Formula & Symmetry & System & Functional & Remark & Mean atomic volume [Å³ per atom] & observed \\
\hline
Ag2ZnGa & Cmmm & - & r²SCAN & - & 16 & - \\
Y-Zr-Sn compound YZr$_{2}$Sn & Cmcm & - & GGA-PBEsol & - & 25 & - \\
silver tantalum fluoride Ag$_{3}$TaF$_{8}$ & C2/c & - & r²SCAN & - & 14 & - \\
rubidium cerium bismuth selenide Rb$_{2}$CeBiSe$_{4}$ & P2/m & - & r2SCAN+rVV10 & - & 32 & - \\
β-oxygen (O) & - & (0001) in-plane biaxial strain of -1% & r2SCAN+D3(BJ) & doubtful: two programs disagree under rVV10 & 18 & - \\
Cd$_{3}$S$_{2}$Se & Cc & - & r²SCAN & doubtful: two programs disagree under PBEsol & 27 & - \\
chalcopyrite BeSnAs$_{2}$ & - & - & HSE06 & - & 22 & - \\
KNaCuP2O7 & P21/c & - & r2SCAN+U & - & 14 & - \\
ZnSn2O3 & Imm2 & - & r2SCAN+rVV10 & - & 17 & - \\
titanium iron germanide TiFeGe$_{2}$ & Pbam & - & r²SCAN & - & 14 & - \\
niobium indium boride Nb$_{2}$InB$_{3}$ & Cmmm & - & r²SCAN & - & 13 & - \\
lithium strontium phosphide Li$_{4}$SrP$_{2}$ & R$\bar{3}$m & - & r²SCAN & - & 18 & - \\
ordered Sn$_{0.5}$Ge$_{0.5}$Se & R$\bar{3}$m & - & GGA-PBEsol & - & 24 & - \\
Sr14Nb6O29 & P1 & - & r²SCAN & - & 16 & - \\
YPd2In7 & I4/mmm & - & r²SCAN & - & 23 & - \\
high-temperature BaGeO$_{3}$ & - & - & rigid-ion Morse (force field) & - & 18 & - \\
Sr-Au-Bi compound Sr$_{8}$AuBi$_{5}$ & I$\bar{4}$ & - & r2SCAN+rVV10 & - & 36 & - \\
Ti-Pd-Pt compound TiPd$_{4}$Pt$_{3}$ & Immm & - & r²SCAN & - & 15 & - \\
ordered CeNi$_{2}$Ge$_{0.5}$Si$_{1.5}$ & P$\bar{4}$m2 & - & r²SCAN & - & 16 & - \\
SrBaBi & I4/mmm & - & r²SCAN & - & 41 & - \\
CaLaNi4Ge2 & P-6m2 & - & GGA-PBEsol & - & 17 & - \\
C$_{4}$Cl$_{3}$CoO$_{4}$Si & R3 & - & r2SCAN+rVV10 & - & 18 & - \\
Cu2TiSb & P4/mmm & - & r²SCAN & - & 15 & - \\
Mg3Au2Cu & Cmmm & - & HSE06 & - & 17 & - \\
TiMnPd14 & P4/mmm & - & r²SCAN & - & 15 & - \\
Ba$_{2}$Zn$_{2}$ClF$_{7}$ & P2$_{1}$/m & - & r²SCAN & - & 16 & volume 15.92 Å³/atom (diffraction) \\
calcium zinc nitride CaZnN & P4$_{2}$/mmc & - & optB86b-vdW & - & 16 & - \\
rubidium lanthanum neptunium telluride Rb$_{3}$LaNp$_{2}$Te$_{6}$ & C2/m & - & r2SCAN+rVV10 & - & 39 & - \\
Cs$_{2}$TcCl$_{2}$F$_{4}$ & C2/m & - & r2SCAN+rVV10 & - & 22 & - \\
In$_{3}$P$_{2}$Sb & Imm2 & - & GGA-PBEsol & - & 28 & - \\
zinc arsenide ZnAs & P$\bar{1}$ & - & PET-OMat-S (machine-learned potential) & - & 22 & ZnAs (Pbca): volume 19.46 Å³/atom (100 K, diffraction) \\
NaLi2TlBr6 & R3 & - & r2SCAN+rVV10 & - & 26 & - \\